Computed values

Sb(0001) contact to monolayer WSSe (S side down) / r²SCAN+rVV10 / rigid work of separation 0.253 J m-2 / interfacial spacing 3.448 Å / work function Φ of the contact 4.183 eV / vacuum level change (sheet-covered minus bare surface) -0.626 eV
Pmmn Ag3Sn(100) on P63mc InN(10-10) / r²SCAN+rVV10 / shortest film–substrate distance 2.18 Å / interface dipole potential step ΔV -0.12 eV
PbTi2O6 [C2/m], interstitial H / DD-RSH-CAM / (0/+1) donor level above the valence band 2.83 eV / (0/+1) donor level below the conduction band 0.00 eV
ZrPbK2Se4 [P2/m, #10], K-site Rb (site 1 of 2), 1 out of 8 / HSE06 / theoretical largest energy gap near the Fermi level 1.028 eV / theoretical E_LUMO − E_HOMO 1.028 eV
ZnGaAl [F-43m] / SevenNet-0 (machine-learned potential) / polycrystalline longitudinal elastic wave velocity vl 3.915 km/s / polycrystalline transverse sound velocity 1.544 km/s / Debye temperature from elastic wave velocities 198.3 K
Ca2In2S5, freestanding sheet / HSE06+D3 / theoretical Eg (direct) 1.964 eV
LiBaMnO3 [Cmcm] / r²SCAN + SOC / orbital magnetic moment of manganese with spins along the b axis -0.021 Bohr magnetons
amorphous 34.6Al2O3-52.9HfO2-12.5La2O3 (mol%) / r²SCAN+rVV10 (remark: a learned potential made the glass; this method failed its lab check; its conductivities tend to be low) / Allen-Feldman thermal conductivity at 600 K 0.971 W m-1 K-1
vacancy-ordered double perovskite Rb2SnBr6 [Fm-3m] / r2SCAN / lattice constant a 10.76 Å / density ρ 4.104 g/cc / mean NN distance 2.885 Å / ⟨dNN⟩ for Br 2.622 Å [expt.: a = 10.577 Å (single crystal, 101 K, single-crystal X-ray diffraction)]
alpha-ZnP2O6 [C2/c], hole carriers / HSE06 + SOC / highest power factor normalised by the relaxation time at room temperature 18 ×10¹⁰ W/(m K² s) / highest power factor normalised by the relaxation time at 600 K 25 ×10¹⁰ W/(m K² s) / highest power factor normalised by the relaxation time at 900 K 27 ×10¹⁰ W/(m K² s)
TaCuAl2 [P4/mmm] / r2SCAN / average DOS within approximately ±0.2 eV of the Fermi level 0.244 states/eV per atom / mean Fermi speed 6.706 10⁵ m/s / GH 96.84 GPa / VRH Young's modulus 240.7 GPa / single-crystal elastic constant C11 267.3 GPa / single-crystal elastic constant C12 105.5 GPa
Bi2OSe2 [C2/m] / MACE-MPA-0+D3(BJ) (machine-learned potential) / lowest zone-centre optic mode frequency (negative when imaginary) 35.35 cm^-1